Computed values

Sc2AgGe2 (space group P4/mbm) by r2SCAN → volume 18.7 Å³ per atom
La<sub>2</sub>Fe<sub>2</sub>MnRhSi<sub>4</sub> (space group C222, #21) by PBEsol → volume 16.2 Å³ per atom
Ce<sub>2</sub>AtBr<sub>5</sub> (space group Pm, #6) by r²SCAN+U → volume 35.2 Å³ per atom
RbKOs2O8 (space group I-4m2) by r2SCAN → volume 20.3 Å³ per atom
ZnSiAsP (space group I-42d, #122), random mixed crystal by r2SCAN → volume 20.1 Å³ per atom
chalcopyrite MgSnP<sub>2</sub> by PBEsol → volume 24.8 Å³ per atom
1T-PdSe<sub>2</sub> by HSE06 → volume 20.1 Å³ per atom; vs measured: PdSe2 (Pbca): volume 21.20 Å³/atom (diffraction)
MgIn2Se4 (space group P-42m) by PBEsol+D3(BJ) → volume 26.9 Å³ per atom
CuAu-I-type MnPt by r2SCAN → volume 14.8 Å³ per atom; vs measured: volume 14.66 Å³/atom (diffraction)
TiV<sub>4</sub>S<sub>8</sub> (space group P6<sub>3</sub>/mmc, #194) by r2SCAN → volume 16.6 Å³ per atom
Na<sub>2</sub>BiMoF<sub>8</sub> (space group P2/m, #10) by r²SCAN+U → volume 13.5 Å³ per atom
LiZrSe<sub>2</sub> (space group P-3m1, #164), [0001] axis strained uniaxially by -0.75% by HSEsol → volume 19.3 Å³ per atom
lonsdaleite-type Sn, biaxial ε<sub>∥</sub> = -0.5%, (0001) plane by MACE-MPA-0 (machine-learned potential) → volume 35.3 Å³ per atom; vs measured: unstrained Sn (I41/amd): volume 27.05 Å³/atom (diffraction)
Ba<sub>3</sub>Rh<sub>6</sub>ZnCd<sub>2</sub> (space group C2/m, #12) by r2SCAN → volume 24.9 Å³ per atom
TiMo3Sn2 (space group P-3m1) by r2SCAN → volume 17.2 Å³ per atom
YCuNiGe2 (space group I-4m2) by SCAN+rVV10 → volume 15.8 Å³ per atom
TiSi2-type RuAl<sub>2</sub>, [010] axis strained uniaxially by +1.5% by LDA → volume 13.5 Å³ per atom
AgCuI<sub>2</sub>Br<sub>6</sub> (space group P-1, #2) by r²SCAN+rVV10 → volume 28.9 Å³ per atom
Sc<sub>2</sub>SbSe (space group P-6m2, #187) by optPBE-vdW → volume 23.8 Å³ per atom
Y<sub>2</sub>PtP (space group Amm2, #38) by HSE06 → volume 21.5 Å³ per atom
CaFeSi<sub>4</sub>O<sub>10</sub> (space group P4/ncc, #130) by r²SCAN+U → volume 12.9 Å³ per atom
Zn7S5SeTe (space group R3m) by PET-OMat-S (machine-learned potential) → volume 21.9 Å³ per atom
Ta<sub>2</sub>ZnC (space group R-3m, #166) by TM → volume 14.1 Å³ per atom
CaPtWO<sub>6</sub> (space group P312, #149) by LDA → volume 12.5 Å³ per atom